Simulation summary

r²SCAN run on beryllium titanium nitride Be2TiN2 (P63/mmc, no. 194) finished: formation energy = -1.31 eV/atom
r²SCAN+U run on ferberite (iron tungstate) (P2/c, no. 13) finished: largest atomic moment = 3.45 μB, magnetisation = 0.00 T, lead of parallel spins over the best other order = -5 meV per magnetic atom; vs observed: ordered moment 4.75 μB (for Fe, at 30 K, by neutron diffraction, on a powder)
r²SCAN with HSE06 band edges run on yttrium copper oxide Y3CuO6 (P-1, no. 2), native O interstitial (O_i) (remark: further charges may be stable) finished: unpaired electrons (charge 0) = 0.00, unpaired electrons (charge -1) = 1, unpaired electrons (charge -2) = 0.00
r²SCAN+U run on cobalt scandium fluoride CoScF5 (C2/c, no. 15) finished: Neel temperature = 3.3 K, mean field temperature = 6.8 K, Curie Weiss temperature = -6.5 K, magnon bandwidth = 1.2 meV, fastest magnon speed = 0.67 km/s, slowest magnon speed = 0.09 km/s
HSE run on C12H21ClO3Sn2 (P-1, no. 2) finished: calculated band gap = 5.35 eV
MACE-MPA-0 (machine-learned potential) run on intermetallic CdRhNiTl (F-43m, no. 216) (remark: without LO-TO splitting) finished: highest zone-center phonon frequency = 157 cm-1
HSE run on Mg4La4CdAg3In4 (P-43m, no. 215) finished: formation energy = -0.43 eV/atom
HSE run on potassium titanium chloride K5TiCl8 (Cmmm, no. 65) finished: calculated band gap = 2.91 eV
HSE06 + spin-orbit coupling run on Mg4Te3Se (R3m), electrons finished: highest power factor over relaxation time (with a coefficient of at least 100 microvolt per K, 900 K) = 8.9 ×10¹⁰ W/(m K² s)
r²SCAN run on CaGaSbO5 (C2/c, no. 15) finished: formation energy = -2.27 eV/atom
r²SCAN+U, at the ground state's structure run on Sr2AlSi2O6N (P-421m, no. 113) finished: estimated depth of Ce³⁺'s 5d level below the conduction band = 0.71 eV
GGA-PBEsol run on Lu2O2Cl5 (Cmmm, no. 65) finished: formation energy = -1.58 eV/atom
r²SCAN-L run on Hf2GeN (P63/mmc, no. 194), under biaxial strain of -1.2% in the (0001) plane finished: density of states within about 0.2 eV of the Fermi level = 0.345 states/eV per atom, energy relative to the unstrained cell = 2.926 meV/atom, mean in-plane stress, positive in tension = -2.359 GPa
r²SCAN run on Rb3K2TlF6 (C2/m) finished: elastic constant (C11) = 65.7 GPa, elastic constant (C12) = 16.5 GPa, elastic constant (C13) = 18.1 GPa, elastic constant (C22) = 51.2 GPa, elastic constant (C23) = 31.2 GPa, elastic constant (C33) = 50.8 GPa
r²SCAN run on cobalt gallium germanide CoGaGe (F-43m, no. 216) finished: interband ε2 (3 eV) = 16, interband ε2 (5 eV) = 15
r²SCAN+rVV10 with HSE06 band edges run on I4/mmm Bi2O2Se(103) on C2/c Ba2ZnO3(001) finished: valence offset (film less substrate) = 1.28 eV
BLYP run on zircon-type yttrium arsenate (I41/amd, no. 141) finished: volume = 13.8 Å³/atom; vs observed: volume 12.40 Å³/atom (diffraction)
r²SCAN run on NiRh6Pd (C2/m) finished: states at the Fermi level per eV per atom of its element (Ni 3d) = 1.23, states at the Fermi level per eV per atom of its element (Rh 4d) = 1.16, states at the Fermi level per eV per atom of its element (Pd 4d) = 0.89
r²SCAN run on intermetallic Ta2VRh (Ama2, no. 40) finished: electrons per atom (filled shells, Ta 5d) = 4.0, band centre from the Fermi level (filled shells, Ta 5d) = -2.47 eV, electrons per atom (filled shells, V 3d) = 3.9, band centre from the Fermi level (filled shells, V 3d) = -1.72 eV, electrons per atom (filled shells, Rh 4d) = 8.1, band centre from the Fermi level (filled shells, Rh 4d) = -3.52 eV
PET-MAD-S 1.6 (machine-learned potential) run on BaSnS2 (Pm) finished: lowest optical phonon at the zone centre (negative if imaginary) = 62.82 cm⁻¹, mean lattice thermal conductivity at 300 K = 2.101 W/(m K), mean lattice thermal conductivity at 300 K with a single isotope of each element = 2.126 W/(m K)
r²SCAN run on gallium niobium tungsten oxide GaNbWO6 (Cmmm, no. 65), treated as non-magnetic finished: formation energy = -2.36 eV/atom
r²SCAN run on magnesium metastannate (MgSnO3) (Cmcm, no. 63), (011) slab finished: surface ionization energy = 6.93 eV
rVV10 run on TaWS3Se (P3m1, no. 156) finished: lowest optical phonon at the zone centre (negative if imaginary) = 19.89 cm⁻¹
GGA-PBEsol run on GaAl5SbAs5 (P3m1, no. 156), under biaxial strain of -3% in the (0001) plane finished: volume = 22.7 Å³/atom
HSE06+D3(BJ) run on copper metasilicate (CuSiO3) (Pmma, no. 51), under biaxial strain of -0.5% in the (001) plane (remark: not the ground state) finished: lowest optical phonon at the zone centre (negative if imaginary) = 49.03 cm⁻¹
PET-OMAD-S (machine-learned potential) run on Y4Te3 (R-3m) finished: formation energy = -1.17 eV/atom
r²SCAN+rVV10 run on SnO2(100) (P42/mnm) grown on TlBiTe2(10-14) (R-3m) finished: work of separation = 0.723 J/m², shortest distance across = 2.42 Å, interface dipole = 1.36 eV
GGA-PBEsol run on intermetallic WCo (P63/mmc, no. 194) finished: shear modulus = 137 GPa, Young's modulus = 360 GPa
r²SCAN run on actinium copper aluminum oxide Ac3Cu2AlO9 (P-3m1, no. 164) finished: energy above hull = 28 meV/atom, cohesive energy = 5.86 eV/atom, density = 9.13 g/cm³, formation energy with spin-orbit coupling = -2.684 eV/atom
GGA-PBEsol run on CsO2F2 (C2/m, no. 12) finished: mean distance from the Cs site to its 6 nearest neighbours = 2.956 Å
HISS run on intermetallic Ti6Cu4InPb5 (Amm2, no. 38) (remark: doubtful: the cell and its end members may not have kept one structure) finished: energy of mixing from Ti3Cu2In3 and Ti3Cu2Pb3 in the P-62m structure = 15.33 meV/atom
r²SCAN run on Ti8FeRh3 (P4/mmm) finished: mean field temperature = 94 K, Curie Weiss temperature = 94 K